{"formula": "Au2CdGeTe4", "sg": "Amm2", "xc": "BEEF-vdW", "formation energy from the elements [eV per atom]": -0.1}
{"formula": "Ag7AsS6", "sg": "P213", "xc": "RPBE", "formation energy from the elements [eV per atom]": -0.1, "expt.": "formation enthalpy = -201 kJ/mol (by electromotive force measurements)"}
{"formula": "BaAl4Se7", "sg": "Pc", "case": "T = 300 K", "xc": "r²SCAN+rVV10", "lattice thermal conductivity along the a axis [W m⁻¹ K⁻¹]": 0.57, "lattice thermal conductivity along the b axis [W m⁻¹ K⁻¹]": 0.49, "κL along c [W m⁻¹ K⁻¹]": 0.47}
{"formula": "Ca2Zr7O16", "sg": "P1", "xc": "r²SCAN, of the electrons alone, at long wavelengths", "refractive index anisotropy (Δn)": 0.055, "index of refraction (n)": 2.134}
{"formula": "ordered Ga0.5Al0.5As0.5Sb0.5", "sg": "R3m", "xc": "PET-OMat-S (machine-learned potential)", "formation energy from the elements [eV per atom]": -0.2}
{"formula": "BaBAsO5", "sg": "P3121", "case": "electrons", "xc": "HSE06 with spin–orbit coupling", "S (300 K, doping 1e+18 cm⁻³) [uV/K]": -408, "S (300 K, doping 1e+19 cm⁻³) [uV/K]": -217, "S (300 K, doping 1e+20 cm⁻³) [uV/K]": -71}
{"formula": "Li2EuSiO4", "sg": "P3121", "xc": "PBEsol+U", "remark": "signs depend on the cell's orientation", "piezoelectric modulus d11 [pC/N]": 1.6, "piezoelectric modulus d14 [pC/N]": -1.0}
{"formula": "GdInI6", "sg": "C2", "xc": "r²SCAN+rVV10", "Bader volume averaged over Gd sites [Å^3]": 18.2, "Bader volume averaged over In sites [Å^3]": 17.7, "Bader volume averaged over I sites [Å^3]": 48.7}
{"formula": "Ag2HgSiTe2Se2", "sg": "C2", "case": "Mn dopant on a Si site (MnSi)", "xc": "r²SCAN+rVV10, against HSE06's band edges", "donor level below the CBM [eV]": 0.79, "acceptor level position above Ev [eV]": 0.21, "deepest defect energy level (above the VBM or below the CBM, whichever is closer) [eV]": 0.22, "defect luminescence band maximum [eV]": 0.66, "classical energy barrier to non-radiative capture at the defect [eV]": 1.02}
{"formula": "Bi4Fe3CrO12", "sg": "P1", "xc": "r²SCAN", "crystal density [g/cm³]": 8.44, "formation energy ΔEcp relative to the most competing phases [meV per atom]": 25, "crystal binding energy relative to isolated atoms [eV per atom]": 4.59}
{"formula": "Ca3TbAu2As4", "sg": "R-3m", "xc": "r²SCAN", "volume [Å^3/atom]": 24}
{"formula": "CuWO3F2", "sg": "P21/m", "xc": "r²SCAN", "ΔE_hull [meV per atom]": 0.0, "crystal binding energy relative to isolated atoms [eV per atom]": 5.29, "crystal density [g/cm³]": 6.23, "heat of formation with spin-orbit effects included [eV per atom]": -2.120}